First-principles data

Na3Cr3GeSe8 (R-3m) by r²SCAN -> volume 22.0 Å³/atom
Li3PaPu2Te6 (C2/m) by r2SCAN+rVV10 -> volume 29.8 Å³/atom
CdMg2O4Zn (I-42m) by r²SCAN -> volume 12.8 Å³/atom
Y5ZrIr6 (Immm) by r²SCAN -> volume 19.6 Å³/atom
PdTi2V3 (R-3m) by PBEsol -> volume 14.6 Å³/atom
AuOPt2Ti3 (Fd-3m) by PBEsol -> volume 14.2 Å³/atom
Pt7Sn (Fm-3m) by OFR2 -> volume 15.6 Å³/atom
AgCoF6 (P-1) by r2SCAN+U+rVV10 -> volume 12.5 Å³/atom
orthorhombic LaO3Sc (Pnma), +2.4% uniaxial deformation along [010] by PBEsol -> volume 13.2 Å³/atom [lab value: unstrained LaO3Sc (Pnma): volume 13.31 Å³/atom (diffraction)]
Ni3RuV2 (Cmmm) by r²SCAN -> volume 11.8 Å³/atom
GeSi4 (C2/m) by PET-OMAD-S (machine-learned potential) -> volume 20.5 Å³/atom
Ag2Al3Ga4 (C2/m) by r²SCAN -> volume 17.9 Å³/atom